Calculated properties

According to r²SCAN+rVV10, the 119Sn Mössbauer spectrum of KSn$_3$As$_3$ in Pnma has an average isomer shift relative to CaSnO$_3$ or SnO$_2$ of 2.28 mm/s.

At the r²SCAN+U level, Cu$_2$InCrO$_4$ in P$\bar{3}$m1 (temp. 600 K) shows a grain-interior phonon thermal conductivity parallel to a at 100 nm grain size of 7.5 W/mK, a grain-interior phonon thermal conductivity parallel to b at 100 nm grain size of 7.5 W/mK and a c-axis lattice thermal conductivity of a single 100 nm grain of 9.0 W/mK.

According to DFT-r2SCAN, Ac$_2$MgZrO$_6$ in P2$_1$/c has a cell volume per atom of 13.8 Å³ per atom.

According to DFT-r2SCAN, Ti4Co3Ir in R-3m has a Ti spin moment magnitude (with SOC) of 0.11 Bohr magnetons, a Co spin moment magnitude (with SOC) of 1.51 Bohr magnetons, an Ir spin moment magnitude (with SOC) of 0.15 Bohr magnetons and a total spin magnetic moment with spin-orbit coupling of 3.56 μB per formula unit.

According to DFT-r2SCAN, Mg$_6$SiO$_8$ in Fm$\bar{3}$m has a compression modulus of 159 GPa.

According to r²SCAN+rVV10, a-(Ta$_2$O$_5$)$_{0.586}$(Al$_2$O$_3$)$_{0.138}$(ZrO$_2$)$_{0.276}$ (remark: a learned potential made the glass) has a harmonic c$_V$ at 500 K of 0.399 J/(g K) and a harmonic c$_V$ at 600 K of 0.414 J/(g K).

At the r²SCAN with spin–orbit coupling level, electrons in Ag$_2$CuSbSe$_4$ in I$\bar{4}$2m (remark: The undoped crystal's own electrons and holes change the coefficient by 10 μV/K or more up to 10²⁰ per cm³ at 300 K, up to 10²⁰ at 600 K and up to 10²¹ at 900 K, and the second set's often at heavier doping and lower temperature too. Those values, of which some even have their sign reversed, hang on the overlap, and on giving electrons and holes the same relaxation time. r2SCAN can close a real gap) shows an absolute Seebeck coefficient S(T = 300 K) at doping level N = 1e+18 cm⁻³ of 13 μV/K, an absolute Seebeck coefficient S(T = 300 K) at doping level N = 1e+19 cm⁻³ of 12 μV/K, an absolute Seebeck coefficient S(T = 300 K) at doping level N = 1e+20 cm⁻³ of 4 μV/K and an absolute Seebeck coefficient S(T = 300 K) at doping level N = 1e+21 cm⁻³ of -31 μV/K.

According to HSE06 with spin–orbit coupling, electrons in Pb$_2$CdO$_2$Cl$_2$ in C2/m has a maximum power factor divided by relaxation time at 300 K of 6.3 ×10¹⁰ W/(m K² s), a maximum power factor divided by relaxation time at 600 K of 16 ×10¹⁰ W/(m K² s) and a maximum power factor divided by relaxation time at 900 K of 25 ×10¹⁰ W/(m K² s).

At the DFT-r2SCAN level, Sr$_4$SeS$_3$ in C2/m shows a compression modulus of 50 GPa.

At the DD-RSH-CAM level, a v$_{\mathrm{Te}}$ center in Ag$_2$CdSiTeSe$_3$ in Cm shows a (0/+2) CTL above the VBM of 0.51 eV, a (0/+2) CTL below the CBM of 1.00 eV, a (-1/0) CTL above the VBM of 1.17 eV, a (-1/0) CTL below the CBM of 0.34 eV, a (-2/-1) CTL above the VBM of 1.33 eV and a (-2/-1) CTL below the CBM of 0.19 eV.

At the r²SCAN+rVV10 shifted to the HSE06 gap level, CsPuP$_2$S$_7$ in P2$_1$/c shows a 589 nm refractive index along an indicatrix axis inclined at 5° to a of 2.10, a refractive index n$_b$ at 589 nm of 2.14 and a refractive index at 589 nm approximately along c* of 2.19.

According to HSE06 with spin–orbit coupling, the Ga$_{0.125}$In$_{0.875}$P/InP interface, pseudomorphic on InP(110) has a conduction band step from Ga0.125In0.875P to InP of 0.0331 eV, a valence band step from InP to Ga0.125In0.875P of 0.0376 eV, a calculated bandgap of Ga0.125In0.875P of 1.31 eV and a calculated bandgap of InP of 1.38 eV.

At the r²SCAN+rVV10 level, Rb3Sr2US6 in #12 shows a μ$_{0M}$ of 0.033 T.

At the r²SCAN+rVV10 level, Ba2ZnSbP in P21/m shows a heat of formation of -1.09 eV atom⁻¹.

At the DFT-r2SCAN level, CaZnIn$_2$ in Cmcm shows a bulk resistivity times mean free path along the axis where the product is largest of 20.1 ×10⁻¹⁶ Ω m².

According to r²SCAN shifted to the HSE06 gap, Na$_4$V$_2$O$_7$ in C2/m has a n at 589 nm along the indicatrix axis 37° from the crystallographic c axis of 1.76, a refractive index n$_b$ at 589 nm of 1.87 and a 589 nm refractive index along an indicatrix axis inclined at 29° to a of 1.88.

According to DFT-r2SCAN, Ta$_2$BeP in P2$_1$/m has a density of states at the Fermi energy of 0.42 per eV per atom.

At the r²SCAN with spin-orbit coupling, by independent particles and with the shift to HSE06's gap, where absorption reaches 1 per μm level, chalcopyrite copper indium ditelluride (geometry optimized at the r²SCAN+rVV10 level) shows a calculated optical band gap of 0.84 eV. In the lab, it shows a band gap of 0.93 eV (polycrystal, 295 K, diffuse reflectance).

At the r²SCAN+rVV10 level, the (110) Ag$_3$SbTe$_4$ surface in C2/m shows a surface energy per unit area of 0.47 J/m2.

At the DFT-r2SCAN level, Hf$_2$TiPd in P4/mmm shows a reflectivity at 450 nm of 44 %, a reflectivity at 550 nm of 56 %, a reflectivity at 633 nm of 64 % and a reflectivity at 650 nm of 64 %.

According to DFT-r2SCAN, Sb/Cd$_2$SeTe(110) has an interface energy E$_{int}$ of 0.548 J/m2.

According to DFT-r2SCAN, Pd$_5$GeSb in P4/mmm has a net magnetic moment μ of 0.00 μB per atom.

At the DFT-r2SCAN level, Ca$_2$YFe$_4$Cu$_2$Ge$_6$ in I4/mmm shows a compression modulus of 91 GPa.

At the r²SCAN+U+rVV10 level, AgCu$_2$Cl$_6$ in P$\bar{1}$ shows a calculated minimum vertical gap between the valence and conduction bands of 1.13 eV.

At the DFT-r2SCAN level, Ni$_4$InSb$_{12}$ in Im$\bar{3}$ (remark: metallic, and in good metals electrons carry most of the heat) shows a B/G ratio of 2.30, a longitudinal sound velocity of 4.07 km/s, a v$_t$ of 2.14 km/s, a Debye velocity of 2.39 km/s, a θ$_{Debye}$ of 249 K and a κ$_{min}$ of 0.57 W/mK.

At the DFT-HSE06 level, a v$_{\mathrm{Ag}}$ center in silver hexaselenohypodiphosphate (Ag$_2$PSe$_3$) in P2$_1$2$_1$2$_1$ (Wyckoff site 4a, x = 0.23, y = 0.29, z = 0.37) (remark: From another starting structure this defect rearranged the whole cell, so a lower form exists, its energies are upper limits, and its levels may be wrong) shows a (-1/0) CTL above the VBM of 0.11 eV and a (-1/0) CTL below the CBM of 1.76 eV.

According to r²SCAN+rVV10, 3R-tungsten(IV) sulfide in R3m has a cell volume per atom of 18.1 Å³ per atom. In experiments on it, the volume is 17.74 Å³/atom (diffraction).

At the DFT-r2SCAN level, CaTaSbO$_6$ in P$\bar{3}$1c (temp. 300 K) shows a median group velocity of heat-carrying phonons along the direction of lowest thermal conductivity of 1.5 km/s and a median lifetime of the phonons responsible for heat conduction along the hardest heat-flow direction of 14 ps.

At the DFT-r2SCAN level, Gd$_2$Ir$_2$Be in Immm shows a μ$_{0M}$ of 1.77 T and a spin polarization ratio at the Fermi level of -7 %.

At the r²SCAN+rVV10 level, amorphous Hf67Si27Ti6 oxide (remark: a learned potential made the glass; this method failed its lab check; its conductivities tend to be low) shows a κ$_{AF}$(100 K) of 0.343 W/mK, a κ$_{AF}$(150 K) of 0.470 W/mK, a κ$_{AF}$(200 K) of 0.565 W/mK, a κ$_{AF}$(250 K) of 0.636 W/mK, a κ$_{AF}$(400 K) of 0.758 W/mK and a κ$_{AF}$(500 K) of 0.798 W/mK.

According to DFT-r2SCAN, NbMnAu$_2$ in P4/mmm has a DOS(E$_F$) (with SOC) of 0.56 per eV per atom.

According to r²SCAN+rVV10, CaLaMg in P4/nmm (remark: the magnetic order is undecided) has a net magnetic moment μ of 0.00 μB per atom.